Computed values

* ordered SnSi1.5Ge0.5C2 in R3m: r2SCAN length of lattice vector a 3.417 Å, cell length c 42.99 Å, mass density 5.068 g/cm^3, average nearest-neighbor distance 2.011 Å, distance from tin to the closest atom in its first coordination shell 2.130 Å, largest Sn–ligand distance in the first coordination shell 2.224 Å
* Cr1 Fe4 Rh1 in F-43m, Ni_Rh, sublattice concentration 1/4: PBEsol (remark: doubtful) length of lattice vector a 6.493 Å, mean distance between the dopant and its 16 nearest neighbours 2.706 Å, volume change per atom -0.731 %
* Ba2 Cl2 Cu3 O4 in I4/mmm: vdW-DF3-opt2 length of lattice vector a 5.524 Å, cell length c 13.807 Å [measured: a = 5.514, c = 13.824 Å (polycrystal, 298 K, XRD Rietveld refinement)]
* Te4Sb3AsCl4 in Cm: rVV10 length of lattice vector a 12.64 Å, lattice parameter b 8.355 Å, cell length c 9.409 Å, mass density 4.795 g/cm^3, average nearest-neighbor distance 2.850 Å, cell angle beta (conventional cell) 130.4 deg
* Co2 Ni3 Pd3 in Cm: PBEsol length of lattice vector a 10.96 Å, lattice parameter b 2.619 Å, cell length c 8.607 Å
* Pd3 Rh2 in R-3m: r2SCAN length of lattice vector a 2.740 Å, cell length c 33.41 Å, mass density 12.04 g/cm^3, average nearest-neighbor distance 2.693 Å, distance from palladium to the closest atom in its first coordination shell 2.733 Å, largest Pd–ligand distance in the first coordination shell 2.784 Å
* O6 Pb1 Pd1 Pt2 in Cmmm: r2SCAN length of lattice vector a 7.367 Å, lattice parameter b 10.55 Å, cell length c 3.228 Å, mass density 10.59 g/cm^3, average nearest-neighbor distance 2.063 Å
* Ag1 C4 N3 in Ima2: rVV10 length of lattice vector a 7.907 Å, lattice parameter b 9.651 Å, cell length c 6.439 Å [measured: a = 8.064, b = 9.777, c = 6.279 Å (single crystal, 100 K, single-crystal X-ray diffraction, on the paper's own axes)]
* Cr2IrRh in P4/mmm: r2SCAN length of lattice vector a 2.639 Å, cell length c 3.659 Å, mass density 13.01 g/cm^3, average nearest-neighbor distance 2.613 Å, mean nearest-neighbour (NN) distance of rhodium for a coordination number of 12 2.622 Å, mean nearest-neighbour (NN) distance of iridium for a coordination number of 12 2.622 Å
* Heusler Ni2TiSn: revPBE length of lattice vector a 6.162 Å [measured: a = 6.09 Å]
* Lu1 Na1 S2 in R-3m: BEEF-vdW length of lattice vector a 3.919 Å, cell length c 19.978 Å [measured: a = 3.887, c = 19.706 Å (293 K, diffraction)]
* MgAl2O4 spinel in Fd-3m: MS2 length of lattice vector a 8.079 Å [measured: a = 8.081 Å (spinel, single crystal, 298 K, synthetic, flux grown)]